Crystal, Symmetry, Case, Method, Remark, Calculated band gap E_g [eV], experiment
orthorhombic MnCrO4, Cmcm, -, r²SCAN+U, -, 0.65, -
rhombohedral SrLa2SnO6, R-3, -, PBEsol, -, 3.69, -
hexagonal HfS2, P6_3/mmc, -, HSE06, -, 1.88, "HfS2 (CdI2-type layered hexagonal, P-3m1): band gap = 2.01 eV (single crystal, 300 K, optical absorption)"
KMnIrAs2, I-4m2, -, HSE06, -, 0.00, -
Sn3SiS4Se4, P2/m, "+1.5% biaxial strain in the (100) plane, other dimensions held", PBE0, -, 2.08, -
orthorhombic HoAlO3, Pnma, -, HSE06, 4f levels left out, 7.65, -
rhombohedral Ga4BAs5, R3m, -, PBE0, -, 1.30, -
tetragonal ScPdPtCu, I-4m2, -, r²SCAN, -, 0.00, -
rhombohedral NaCo2TeO6, R3, -, HSE06, -, 3.93, -
orthorhombic YWO4, Cmmm, -, HSE06, -, 1.74, -
monoclinic ErOF, P2_1/c, -, HSE06, 4f levels left out, 6.60, -
Cs3Rb2KI6, C2/m, -, HSE06, -, 4.93, -
tetragonal TlBa4Ti2Ta3O16, P4/mmm, -, r²SCAN+rVV10, -, 2.04, -
zinc-blende BN, -, -, HSE06, -, 5.79, "band gap = 6.36 eV (cubic, indirect)"
tetragonal Pb4S2SeTe, I-4m2, 1 GPa, HISS, -, 0.52, -
hexagonal Gd2O3, P-3m1, -, r²SCAN, -, 4.34, Gd2O3 (Ia-3): band gap = 5.3 eV (approximate)